{"formula": "ordered Ba0.8Sr0.2S", "sg": "Immm", "case": "calculated at 600 K", "xc": "r²SCAN+rVV10", "frequency below which heat is carried (50%) [cm-1]": 35, "frequency below which heat is carried (90%) [cm-1]": 92}
{"formula": "Sr2MgRhZn6", "sg": "R-3m", "xc": "r2SCAN", "field gradient Vzz (Mg) [×10²¹ V/m²]": -1.49, "field gradient's asymmetry (Mg)": 0.00, "quadrupole coupling size (Mg) [MHz]": 7.19, "highest NQR line (Mg) [MHz]": 2.16}
{"formula": "Pd4PtZn5", "sg": "P4/mmm", "xc": "r2SCAN", "resistivity times mean free path along worst axis [×10⁻¹⁶ Ω m²]": 13.7}
{"formula": "O7Si2V2", "sg": "Fd-3m", "xc": "HSE06", "calculated band gap [eV]": 3.64}
{"formula": "ordered La2AsSe0.75S0.25", "sg": "R-3m", "xc": "r²SCAN+rVV10", "interband ε2 (3 eV)": 5.1, "interband ε2 (5 eV)": 7.6}
{"formula": "Al17N3O21", "sg": "P1", "case": "Al-on-N antisite defect (AlN), site at 0.48 0.24 0.51, multiplicity 1, Wyckoff letter a", "xc": "HSE06", "transition level above valence band (0/-1) [eV]": 5.20, "transition level below conduction band (0/-1) [eV]": 0.67, "transition level above valence band (-1/-2) [eV]": 5.28, "transition level below conduction band (-1/-2) [eV]": 0.59}
{"formula": "Ca2Ir", "sg": "C2/m", "xc": "r2SCAN", "interband ε2 (3 eV)": 10, "interband ε2 (5 eV)": 5.5}
{"formula": "CoO4Pt", "sg": "I41md", "case": "spin-restricted", "xc": "PBEsol", "calculated band gap [eV]": 0.00}
{"formula": "Ba8Bi4O17", "sg": "I4mm", "xc": "r2SCAN", "mean Bader charge (Ba) [e]": 1.58, "mean Bader charge (Bi) [e]": 2.35, "mean Bader charge (O) [e]": -1.29}
{"formula": "AgIn5S8", "sg": "F-43m", "case": "at 300 K", "xc": "r2SCAN", "cubic forces at classical thermal displacements percent of harmonic": 20, "four phonon percent of heat carrying phonons scattering": 11, "tunnelling percent of conductivity": 11}
{"formula": "Al8Cr4Gd", "sg": "I4/mmm", "xc": "r2SCAN", "nearest neighbours (Cr–Cr) [Å]": 2.60, "nearest neighbours (Cr–Al) [Å]": 2.61, "nearest neighbours (Al–Al) [Å]": 2.73, "nearest neighbours (Gd–Al) [Å]": 3.15}
{"formula": "barium molybdate (BaMoO4)", "sg": "Pnma", "xc": "r²SCAN+U", "formation energy [eV/atom]": -2.62, "experimental value": "BaMoO4 (scheelite, tetragonal, I41/a): formation enthalpy = -1550 kJ/mol (powder, 298.15 K, solution calorimetry)"}
{"formula": "Au2BaO2", "sg": "I41/amd", "xc": "PBEsol", "static dielectric constant": 21.4}
{"formula": "orthorhombic nickel monosilicide", "sg": "Pnma", "xc": "anisotropic Eliashberg theory in r²SCAN", "superconducting temperature by anisotropic Eliashberg theory in r2SCAN, with any correction for spin-orbit coupling [K]": 0.0}
{"formula": "PtRhScTi", "sg": "F-43m", "xc": "r2SCAN", "states at the Fermi level per eV per atom of its element (Sc 3d)": 0.50, "states at the Fermi level per eV per atom of its element (Ti 3d)": 1.66, "states at the Fermi level per eV per atom of its element (Rh 4d)": 0.65, "states at the Fermi level per eV per atom of its element (Pt 5d)": 0.46}
{"formula": "ordered Mg0.5Cd0.5Te", "sg": "P3m1", "xc": "r2SCAN", "band edge's slope at 300 K (conduction edge at a fixed lattice) [meV/K]": -0.23, "band edge's zero point shift (conduction edge at a fixed lattice) [meV]": -22, "band edge's shift at 300 K (conduction edge at a fixed lattice) [meV]": -81}
{"formula": "KPoRb", "sg": "I-4m2", "xc": "r²SCAN+D3(BJ)-ATM", "static dielectric constant": 5.7}
{"formula": "MgSi2", "sg": "R-3m", "xc": "r2SCAN", "colour CIELAB (L*)": 70, "colour CIELAB (a*)": -4, "colour CIELAB (b*)": -6, "colour CIELAB (C*)": 7}
{"formula": "Ba2CrN3", "sg": "P-1", "xc": "r2SCAN", "electronic permittivity": 6.80, "ionic permittivity": 12.7, "refractive index": 2.61, "birefringence": 0.348, "reflectance below the gap": 0.199, "electronic polarisability [Å³ per formula unit]": 17.0}
{"formula": "AsCuIn2Te2", "sg": "I-4m2", "xc": "HSE06", "calculated band gap [eV]": 0.57}
{"formula": "Ag6W3O8(TeO3)4", "sg": "C2/c", "case": "Te on Ag's site, site 8f at 0.11 0.15 0.7, in equilibrium with the phases into which the crystal would decompose", "xc": "r²SCAN with HSE06 band edges", "formation energy with Fermi level in mid gap [eV]": 2.74}
{"formula": "ordered ZrS1.75Se0.25", "sg": "Cm", "case": "two-dimensional crystal, 1-layer", "xc": "LDA", "surface ionization energy [eV]": 6.44}
{"formula": "ordered Ba0.5Sr0.5Sc2O4", "sg": "F-43m", "xc": "G0W0+BSE", "binding energy of the lowest direct exciton [eV]": 0.954, "energy of the lowest bright exciton [eV]": 5.140, "refractive index at 589 nm with excitons": 1.997}
{"formula": "Cl6Hg3Se2Zr", "sg": "P21/c", "xc": "r²SCAN+rVV10 shifted to the HSE06 gap", "refractive index at long wavelengths": 2.20, "electronic permittivity": 4.84, "refractive index at 589 nm": 2.30, "birefringence at long wavelengths": 0.109, "birefringence at 589 nm": 0.129, "Abbe number": 15}